{"formula": "Ba5(PO4)3Br", "sg": "P63/m", "xc": "HSE06", "theoretical Eg^dir [eV]": 6.77, "theoretical electronic band gap Eg with SOC included [eV]": 6.71}
{"formula": "C13H14BrNO3S", "sg": "P-1, #2", "xc": "HSE06", "theoretical Eg^dir [eV]": 4.98, "theoretical electronic band gap Eg with SOC included [eV]": 4.97}
{"formula": "In1 P2 Se6 Tl1", "sg": "P-1, #2", "xc": "r2SCAN0", "theoretical Eg^dir [eV]": 3.37}
{"formula": "Ag1 Bi1 Br6 Li2", "sg": "C2, #5", "xc": "HSE06", "theoretical Eg^dir [eV]": 3.63, "theoretical electronic band gap Eg with SOC included [eV]": 2.75, "theoretical min. direct gap (incl. SOC) [eV]": 2.82}
{"formula": "Ba1 In2 O4", "sg": "Pnma, #62", "xc": "HSE06", "theoretical Eg^dir [eV]": 3.49, "theoretical electronic band gap Eg with SOC included [eV]": 3.36, "experiment": "Ba1 In2 O4 (monoclinic, P21/c): band gap 2.8 eV (powder, diffuse reflectance)"}
{"formula": "F5 Fr1 Ni1 O1 Ti1", "sg": "Imma, #74", "xc": "HSE06", "theoretical Eg^dir [eV]": 4.59, "theoretical electronic band gap Eg with SOC included [eV]": 4.53}
{"formula": "Cl2 Na1 O4 Sb3", "sg": "Amm2, #38", "xc": "HSE06", "theoretical Eg^dir [eV]": 3.47}
{"formula": "NiH6C4O6", "sg": "P21/c, #14", "xc": "HSE06", "theoretical Eg^dir [eV]": 5.84}
{"formula": "Ge2 Li12 S5", "sg": "R-3m, #166", "xc": "HSE06", "theoretical Eg^dir [eV]": 1.73, "theoretical electronic band gap Eg with SOC included [eV]": 1.42}
{"formula": "chromium(II) orthosilicate (Cr2SiO4)", "sg": "Fddd, #70", "xc": "r2SCANh", "theoretical Eg^dir [eV]": 3.58, "density [g/cm^3]": 4.27, "energy relative to competing phases [meV atom⁻¹]": 56}
{"formula": "SrMg2WN4", "sg": "Pmn21", "xc": "HSE06", "theoretical Eg^dir [eV]": 4.08, "theoretical electronic band gap Eg with SOC included [eV]": 3.89, "theoretical min. direct gap (incl. SOC) [eV]": 4.07}
{"formula": "Ca2MnNbO6", "sg": "P21/c", "xc": "HSE06", "theoretical Eg^dir [eV]": 2.34}
{"formula": "Cs1 K1 Na2 Se2", "sg": "P4mm, #99", "xc": "r2SCAN+rVV10", "theoretical Eg^dir [eV]": 2.59}
{"formula": "Hf1 O12 V4", "sg": "Pbcn, #60", "xc": "HSE06", "theoretical Eg^dir [eV]": 4.12}
{"formula": "Ac1 As1 O2 Si1 Th1 Zn2", "sg": "P4mm, #99", "xc": "HSE06", "theoretical Eg^dir [eV]": 0.10, "density [g/cm^3]": 8.09, "energy relative to competing phases [meV atom⁻¹]": 81}
{"formula": "Ge1 O6 Se1 Sr1", "sg": "P-31c, #163", "xc": "HSE06", "theoretical Eg^dir [eV]": 4.96, "theoretical electronic band gap Eg with SOC included [eV]": 4.87}
{"formula": "Ag1 Br1 Cl4 Pb2", "sg": "C2/m, #12", "xc": "HSE06", "theoretical Eg^dir [eV]": 4.05, "theoretical electronic band gap Eg with SOC included [eV]": 3.17, "theoretical min. direct gap (incl. SOC) [eV]": 3.39}
{"formula": "S", "sg": "Pnnm", "xc": "HSE06+D3", "theoretical Eg^dir [eV]": 3.29, "density [g/cm^3]": 2.14, "energy relative to competing phases [meV atom⁻¹]": 12, "experiment": "density 2.02 g/cm³ (cyclododecasulfur (S12), orthorhombic, single crystal, X-ray)"}
{"formula": "yttrium sulfide (Y2S3)", "sg": "P21/m, #11", "xc": "HSE06", "theoretical Eg^dir [eV]": 2.00, "theoretical electronic band gap Eg with SOC included [eV]": 1.99, "experiment": "Y2S3 (monoclinic, P21/m): band gap 2.58 eV"}
{"formula": "Li2Zn2S3", "sg": "R-3m", "xc": "HSE06+D3", "theoretical Eg^dir [eV]": 2.90, "density [g/cm^3]": 3.86, "energy relative to competing phases [meV atom⁻¹]": 176}
{"formula": "C18H16N2S3", "sg": "C2/c", "xc": "HSE06", "theoretical Eg^dir [eV]": 4.32, "theoretical electronic band gap Eg with SOC included [eV]": 4.31}
{"formula": "Gd1 K3 O7 Si2", "sg": "P63/mcm, #193", "xc": "HSE06", "theoretical Eg^dir [eV]": 5.23}
{"formula": "KCrSnO4", "sg": "Pm", "xc": "r2SCAN+U", "theoretical Eg^dir [eV]": 3.15, "theoretical electronic band gap Eg with SOC included [eV]": 3.03}
{"formula": "La3 Mo2 O10", "sg": "P1, #1", "xc": "r2SCAN+U", "theoretical Eg^dir [eV]": 1.29, "theoretical electronic band gap Eg with SOC included [eV]": 1.18}